Simulation summary

orthorhombic Ca2Pd2Zn in No. 71 was studied in GGA-PBEsol, where its atomic volume equals 20.7 Å3/atom.
Tl3CrWCl9 in R3m was studied in r²SCAN, where its largest atomic magnetic moment equals 2.77 μB and its spontaneous magnetization equals 0.19 T.
Within PET-MAD-S 1.6 (machine-learned potential), cubic HgZnP in No. 216 is found to have a lowest optical-branch frequency at the BZ center (negative for an imaginary mode) of 71.39 cm^-1.
tetragonal BaMnGe in No. 129 was studied in GGA-PBE, where its formation energy from the elements equals -0.30 eV/atom.
Within r²SCAN, orthorhombic Y2B3H in No. 63 is found to have an atomic volume of 12.2 Å3/atom.
a slab of platinum on rhenium on ruthenium (0001) subjected to +1 percent strain at 170 °C was studied in VASP (RPBE), where its d-band center relative to the Fermi level equals -2.75 eV, its lowest second-layer exchange energy equals 1.18 eV, its ΔE for CO adsorption equals -0.886 eV, its M–CO stretching frequency of atop CO equals 426 cm^-1 and its C–O stretch frequency of on-top CO equals 2069 cm^-1.
orthorhombic KIO3 (potassium iodate) in No. 19 was studied in HSE, where its calculated smallest valence-to-conduction band separation at the same k-point equals 4.31 eV. When KIO3 (P1) is measured, the optical gap is 4.02 eV (single crystal, 298 K, optical absorption edge).
Within optB88-vdW, epsilon-iron monosilicide (at 6 GPa) is found to have a calculated minimum direct band gap of 0.215 eV. Experiment gives FeSi (cubic FeSi (B20), P213) at ambient pressure a smallest direct gap of 0.07 eV (single crystal, 7 K, spectroscopic ellipsometry).
Within r2SCAN linear response, Monte Carlo, KFeS2 in I-42d is found to have an antiferromagnetic ordering temperature T_N from linear-response exchange parameters of 1016 K. As measured, KFeS2 (C2/c) has a Néel temperature of 250 K (by neutron diffraction and heat capacity).
TiWCo6 in P-6m2 was studied in GGA-PBEsol, where its bulk resistivity at room temperature equals 13.1 uOhm cm.
Within a calculation of effective masses (r2SCAN on HSE06's structure, without spin-orbit coupling), orthorhombic Li2MgZnSb2 in No. 26 is found to have an avg. mh* of 0.25 m0, an electron effective mass for density of states calculations of 0.49 m0, a lightest principal electron mass of 0.22 m0, an electron effective mass in the heaviest direction of 0.34 m0, a vertical energy gap from the conduction band edge to the next band up of 0.31 eV and a hole DOS mass of 0.58 m0.
Within r2SCAN+U, triclinic K3Co2O5 in No. 1 is found to have a calculated electronic band gap of 1.36 eV.